Simulation summary

Pd9PtZn2 (P4/mmm) / r2SCAN meta-GGA / shear modulus: 50.0 GPa / Young's modulus: 137 GPa / Poisson's ratio ν: 0.37 / crystallographic density Dx: 12.1 g cm⁻³ / B: 183 GPa / AU: 1.2
Ge3Si4C3 (Cm), at 16 GPa / r2SCAN meta-GGA / crystallographic density Dx: 4.792 g cm⁻³ / mean distance to the closest neighbouring atom: 1.956 angstrom / ΔV/V: -11.14 %
Sr3Ga3Ge2NbO14 (P321), at 600 K / r2SCAN meta-GGA / a-axis lattice thermal conductivity of a single 100 nm grain: 1.1 W/mK / intragrain lattice thermal conductivity along b for a grain size of 100 nm: 1.1 W/mK / c-axis lattice thermal conductivity of a single 100 nm grain: 1.4 W/mK
Ta2BS (P63/mmc) / r2SCAN meta-GGA / magnitude of e²qQ/h at the B site: 0.275 MHz / highest-frequency B NQR line: 0.137 MHz / S-site Vzz: 2.40 ×10²¹ V/m² / ηQ(S): 0.00 / magnitude of e²qQ/h at the S site: 4.02 MHz / highest-frequency S NQR line: 2.01 MHz
LaMn2Ga2 (I4/mmm) / PET-OMat-S (machine-learned potential) (remark: not the ground state) / V/N: 20 Å³/atom
TiPdNiAl (F-43m), neutral antisite Ti on the Ni sublattice, 32-atom cell / r2SCAN meta-GGA / N(E) within ~0.4 eV of EF: 0.676 states/eV per atom / spin polarization P close to the Fermi level: -3.90 % / net μ_spin per cell: 4.409 μB / highest spin magnetic moment among all atomic sites: 1.404 μB
alpha-quartz SiO2 (P3221), Mg on Si's site next to interstitial Cu / PBE0 (remark: the host may rearrange around Mg_Si–Cu_i(-3); Mg_Si–Cu_i(-3) may not be converged; Mg_Si–Cu_i can rearrange into a lower defect) / transition level ε(-/3-) measured from the VBM: 7.94 eV
AgAl5 (Pmmm) / r2SCAN meta-GGA / ρλ along the worst axis: 8.69 ×10⁻¹⁶ Ω m²
Ag2CuPSe4 (I-4), Se vacancy, in the growth that favours it most / r2SCAN with HSE06 band edges (remark: further charges may be stable) / defect formation energy at mid-gap: 1.21 eV
Rb4K2BiAs (P-6m2) / r2SCAN+rVV10 / magnitude of e²qQ/h at the As site: 1.69 MHz / highest-frequency As NQR line: 0.845 MHz
Cs3LiF4 (C2/m) / r2SCAN meta-GGA / electron mass 4° off the a-axis: 0.50 m₀ / electron effective mass perpendicular to that direction: 0.48 m₀
TaTe3 (P21/m), sheet, 2 layers / rVV10 / energy of cleavage: 0.5 J/m2
Nb2Se2S (P21/m) / r2SCAN meta-GGA / free-carrier plasma energy without interband screening: 1.92 eV / unscreened plasma energy (minimum over polarisation directions): 1.03 eV / lowest bulk plasmon energy: 21.09 eV / fraction of incident sunlight absorbed by an opaque specimen: 59 % / visible transmittance T_vis at a film thickness of 10 nm: 38 % / hyperbolic spectral bandwidth Δ(ħω): 0.00 eV
La3Pt6Zn2 (Im-3m) / r2SCAN meta-GGA / colour parameter L*: 75 / a* value: 5 / b*: 4 / colour coordinate C* (CIELAB): 6
Bi2InS4I (C2/m) / r2SCAN+rVV10 / V/N: 26 Å³/atom
AgScSeS (R3m) / r2SCAN meta-GGA / maximum longitudinal piezoelectric modulus e: 0.40 C/m2 / highest longitudinal piezoelectric charge constant d: 15.7 pC/N / largest shear component of the piezoelectric strain tensor: 32.0 pC/N / absolute hydrostatic piezoelectric constant dh: 0.2 pC/N / highest longitudinal piezoelectric coefficient g: 96.3 mV m/N / highest electromechanical coupling constant K² (thickness mode): 1.1 %
SrLa2Te4 (I-42d), at 600 K / r2SCAN+rVV10 / third-order force as a percentage of the second-order force for classical thermal displacements: 25 / four-phonon scattering as a percentage of all scattering of heat-carrying phonons: 14 / tunnelling contribution as a percentage of thermal conductivity: 29
Ta3N3SeS2 (C2/m) / B3LYP / enthalpy of formation: -1.1 eV atom⁻¹
NaBaPdH3 (P63/mmc), holes / r2SCAN+SOC / thermopower S with 1e+18 carriers/cm³ at 900 K: 712 μV K⁻¹ / thermopower S with 1e+19 carriers/cm³ at 900 K: 514 μV K⁻¹ / thermopower S with 1e+20 carriers/cm³ at 900 K: 317 μV K⁻¹ / thermopower S with 1e+21 carriers/cm³ at 900 K: 131 μV K⁻¹
GdSF (P4/nmm) / DD-r2SCANH / theoretical largest Eg near the Fermi energy: 2.167 eV / theoretical HOMO-LUMO energy gap ΔEHL: 2.167 eV / highest spin magnetic moment among all atomic sites: 6.989 μB; vs experiment: band gap 2.53 eV (optical absorption edge)
Pt substituting for W at the WSi2(110)/Si(001) interface, 1.12×10¹⁴ per cm² / r2SCAN meta-GGA (remark: another sort of site lies lower; an idealized interface; this method failed its lab check) / energy of the substitutional solute deep inside the Si region, relative to the primary interface site: 1.88 eV / ΔE vs. main interface site (Si site, atomic layer 1 of Si): -0.24 eV / E(X_Si, interface) − E(X, main interface site): -0.38 eV / energy difference ΔE (W site in the 2nd WSi2 atomic plane minus main interfacial site): 0.00 eV / E_rel (W site, WSi2 interior, main interface site = 0): 2.57 eV
CeMgTcN3 (P21/m) / r2SCAN meta-GGA / theoretical electronic band gap: 0.4 eV
PdAu4Zn (C2/m) / r2SCAN meta-GGA / stiffness matrix element C44: 51.9 GPa / stiffness matrix element C55: 28.8 GPa / stiffness matrix element C66: 38.7 GPa / stiffness matrix element C15: 1.7 GPa / stiffness matrix element C25: 9.4 GPa / stiffness matrix element C35: -12.2 GPa
BaSrAg2Te2F2 (P4mm) / r2SCAN meta-GGA / energy above the hull (EAH): 7 meV per atom / cohesive energy: 4.15 eV atom⁻¹ / crystallographic density Dx: 6.37 g cm⁻³ / spin-orbit-corrected formation energy per atom: -2.164 eV atom⁻¹